Computed values

Q: What does DFT-PBEsol give for rock-salt CaSe in Fm-3m, cubic?
A: The V/N is 25.4 Å³/atom.

Q: What does r²SCAN+rVV10 give for antiperovskite Ca3GeN?
A: The V/N is 21.8 Å³/atom.
Experimentally, Ca3GeN (Pm-3m) has a volume of 21.53 Å³/atom (diffraction).

Task: estimate the DFT-PBEsol result for W7Ta in P-4m2, tetragonal.
Answer: lowest zone-centre optic mode frequency (negative when imaginary) 101.3 1/cm, basal-plane ρ_e-ph at 300 K 18.50 μΩ-cm, ρ_c (phonon-limited, 300 K) 16.37 μΩ-cm, electron-phonon coupling parameter 0.233 and electron mean free path at 300 K 10.62 nm

Q: What does DFT-PBEsol give for L12 PdCu3 in Pm-3m (+1.6% biaxial strain in the (001) plane)?
A: The lowest zone-centre optic mode frequency (negative when imaginary) is 143.2 1/cm, the basal-plane ρ_e-ph at 300 K is 2.742 μΩ-cm, the ρ_c (phonon-limited, 300 K) is 2.542 μΩ-cm, the electron-phonon coupling parameter is 0.111 and the electron mean free path at 300 K is 34.12 nm.

Q: What does PET-OMAD-S (machine-learned potential) give for CdBeSSe in R3m, rhombohedral (remark: without LO-TO splitting)?
A: The highest-frequency Γ mode without LO–TO splitting is 577 1/cm.

Task: estimate the DFT (LDA) result for rutile-type RuO2 (under uniaxial strain of -1% in the [001] direction).
Answer: V/N 10.0 Å³/atom
When unstrained RuO2 (P42/mnm) is measured, the volume is 10.46 Å³/atom (diffraction).

Task: estimate the r²SCAN+D3(BJ) result for fluorite-type SrCl2 in Fm-3m.
Answer: average electron effective mass 0.72 m0

Q: What does DFT-r2SCAN give for K2CoCrS4 in C2, monoclinic?
A: The density is 2.68 g/cc, the energy relative to the most stable decomposition products is 39 meV per atom and the cohesive energy of the solid is 3.73 eV/atom.

Q: What does DFT-r2SCAN give for Cs8Te3 in Pmmm, orthorhombic?
A: The magnetic moment per atom is 0.00 μB per atom.

Task: estimate the LAK result for Sc2InN3 in I4/mmm, tetragonal (remark: doubtful: it includes the strain energy of another functional's geometry).
Answer: ΔH_f -1.34 eV/atom

Q: What does HSE06 under pressure (with r²SCAN's cells and pressures) give for TlAuCl2 in I4/mcm, tetragonal?
A: The dE_g/d(ln V) (HSE06) is 5.52 eV and the dE_g/d ln V of the lowest direct gap (HSE06) is 5.52 eV.

Task: estimate the PBE0@PBE result for cristobalite-type BAsO4.
Answer: calculated minimum direct energy gap 7.970 eV

Q: What does PBEsol give for BN: monolayer hexagonal BN with 3 C added and 1 N removed, structure 89190d?
A: The energy difference ΔE with respect to the starting configuration is 1.45 eV.

Task: estimate the r²SCAN result for Ge, doped with 10^20.4 cm⁻³ Ga and 10^20 cm⁻³ Sn, grown at 900 °C (remark: in holes, at the solubility limit).
Answer: log10 of the doping limit in cm⁻³ 20.94

Q: What does r²SCANh give for trirutile LiV2F6?
A: The largest atomic magnetic moment is 1.91 μB and the J_s is 0.58 T.

Q: What does DFT-r2SCAN give for BaYbCdSb2 in Cmc21, orthorhombic?
A: The modulus of rigidity (G) is 24.3 GPa and the E is 60 GPa.

Q: What does DFT-r2SCAN give for Na4Li in R-3m, rhombohedral?
A: The magnetic moment per atom is 0.00 μB per atom.

Q: What does DFT-PBEsol give for Ta2WN3 in P-6?
A: The ρλ figure of merit for basal-plane transport is 11.59 10⁻¹⁶ Ω m², the out-of-plane (c-axis) ρλ product is 15.85 10⁻¹⁶ Ω m², the Poisson's ratio (Hill) is 0.314, the longitudinal sound velocity v_l (polycrystalline) is 5.964 km/s, the v_t (polycrystal) is 3.105 km/s and the elastic Debye temperature θ_D is 464.7 K.

Q: What does DFT-r2SCAN give for antiperovskite Sr3SnO?
A: The modulus of rigidity (G) is 40 GPa and the E is 95 GPa.

Q: What does r²SCAN+rVV10 give for Mo2O6·H2O in R3?
A: The density is 3.48 g/cc, the energy relative to the most stable decomposition products is 25 meV per atom and the cohesive energy of the solid is 5.12 eV/atom.

Task: estimate the DFT-PBEsol result for Cd4SeTe3 in P-4m2, tetragonal (remark: without LO-TO splitting).
Answer: highest-frequency Γ mode without LO–TO splitting 171 1/cm

Q: What does DFT-PBEsol give for hcp Y (+0.75% (11-20) biaxial strain)?
A: The electron-phonon resistivity at 300 K is 52.9 μΩ-cm.
As measured, unstrained Y (hcp, P63/mmc) has a resistivity of 59 μΩ cm (298 K).

Q: What does DFT-PBE give for K3Ni2O4 in Cmcm, orthorhombic?
A: The magnetic moment per atom is 0.11 μB per atom.

Task: estimate the DFT-PBE result for AgInF4 in I-4m2, tetragonal.
Answer: V/N 19.1 Å³/atom